Q: What does HSE give for monoclinic As2Ca2Cd2PSbSr2 (space group No. 8)?
A: The formation energy is -1.0 eV atom⁻¹.

In experiments on B6O13Zn4 (I-43m), the bulk modulus is 196 GPa (from ultrasonic elastic constants).
Task: estimate the r²SCAN result for cubic B6O13Zn4 (space group No. 217).
Answer: K0 201 GPa

Q: What does DD-RSH-CAM give for Li_Zn in trigonal ordered Cd0.5Zn0.5Te (space group No. 156)?
A: The acceptor ionization energy (0/1-) is 0.08 eV and the (0/1-) thermodynamic transition level below the conduction band edge is 2.06 eV.

Task: estimate the r²SCAN result for monoclinic Bi5Nb2O12 (space group No. 12).
Answer: absolute local spin moment on Nb including SOC 0.19 Bohr magnetons

Task: estimate the GGA-PBEsol result for tetragonal MgSn2Y (space group No. 139).
Answer: lowest optical-branch frequency at the BZ center (negative for an imaginary mode) 103.3 cm-1, phonon-limited basal-plane resistivity at room temperature 18.70 micro-ohm cm, phonon-limited resistivity along the c axis at room temperature 18.14 micro-ohm cm, λe-ph 0.415 and electronic mean free path at room temperature 8.202 nm

Q: What does r²SCAN give for BaPbP2O7 (space group Pnma)?
A: The 3p orbital population per P atom (occupied states) is 1.1, the centroid of the occupied P 3p PDOS (E_VBM = 0) is -4.89 eV, the 2p orbital population per O atom (occupied states) is 5.1 and the centroid of the occupied O 2p PDOS (E_VBM = 0) is -2.40 eV.

Q: What does r²SCAN give for monoclinic InSbSe (space group No. 8)?
A: The powder d_eff is 21.2 pm/V, the maximum SHG coefficient d for parallel pump and harmonic polarizations is 46.0 pm/V and the Miller coefficient is 0.071 pm/V.

Q: What does r²SCAN give for monoclinic Ba2GaSn2 (space group No. 12)?
A: The single-crystal elastic constant C44 is 26.1 GPa, the single-crystal elastic constant C55 is 19.9 GPa, the single-crystal elastic constant C66 is 15.9 GPa, the single-crystal elastic constant C15 is -1.2 GPa, the single-crystal elastic constant C25 is 3.0 GPa and the single-crystal elastic constant C35 is -1.7 GPa.

Q: What does r2SCAN+rVV10 give for tetragonal As3In4Se (space group No. 121)?
A: The interband ε2 at 0.5 eV is 5.8, the interband ε2 at 0.75 eV is 1.5, the interband ε2 at 1 eV is 0.69, the interband ε2 at 1.25 eV is 0.42, the interband ε2 at 1.5 eV is 0.17 and the interband ε2 at 2 eV is 0.22.

Q: What does r2SCAN+U give for monoclinic B4CuO10Tm2 (space group No. 14)?
A: The θCW without 4f moments is 0.82 K.

Task: estimate the r2SCAN+rVV10 and r2SCAN result for triclinic LiC5H3O4N2·H2O (space group No. 1).
Answer: highest thickness-shear piezoelectric coupling K² 7.5 %, maximum clamped-film piezoelectric constant e31,f 0.44 C/m² and energy-harvesting figure of merit FOM_max 4.6 GPa

Q: What does r2SCAN+U give for triclinic CoMn2O4 (space group No. 1)?
A: The energy separation to the next valence band of the same spin is 0.02 eV.

Q: What does r²SCAN give for tetragonal In6LiZr (space group No. 123)?
A: The electronic DOS in a window of about ±0.2 eV centered on the Fermi energy is 0.356 states/eV per atom.

Task: estimate the r²SCAN result for orthorhombic NScTi2 (space group No. 65).
Answer: interband ε2 at 0.5 eV 24, interband ε2 at 0.75 eV 25, interband ε2 at 1 eV 29, interband ε2 at 1.25 eV 23, interband ε2 at 1.5 eV 21 and interband ε2 at 2 eV 18

Q: What does r2SCAN+rVV10 give for tetragonal AgAlHg2S4 (space group No. 121)?
A: The calculated min. direct gap is 0.90 eV.

Task: estimate the DD-RSH-CAM result for Rb3CuI2 (space group Immm).
Answer: calculated Eg^dir 3.795 eV